DFT results

Formula; Space group; System; experimental value; Method; Mean atomic volume [Å3/atom]
PtNiPd2Si2; P21/m; 4/4 SL; -; PBEsol; 13.6
manganochromite (manganese chromite); -; -; volume = 10.72 Å³/atom (diffraction); r²SCAN+rVV10; 10.5
anti-CdI2-type dititanium oxide; P-3m1; -2% uniaxial strain parallel to [1-100]; -; r2SCAN; 12.0
Rb4HCl2Br; P2/m; -; -; PBEsol; 34.9
Ti4Co2AgIn4; P2/m; +1.2% biaxial strain in the (001) plane; -; r2SCAN; 17.8
molybdenum dioxide (MoO2); P63/mmc; -; MoO2 (P21/c): volume = 10.96 Å³/atom (diffraction); r²SCAN+rVV10; 11.2
CuNi2Pd4Co; P4mm; (001) biaxial strain, ε = +1%; -; r2SCAN; 13.1
Pd3Au; Cmmm; -; -; r2SCAN; 15.6
Hf4CO; Cmmm; -; -; HSE06; 15.8
TaTlF8; Fmm2; -; -; r²SCAN+rVV10; 13.0
CoCuAs; F-43m; -; -; optPBE-vdW; 14.5
cesium hexafluoroosmate(V) (CsOsF6); R-3m; -; -; PBEsol; 18.8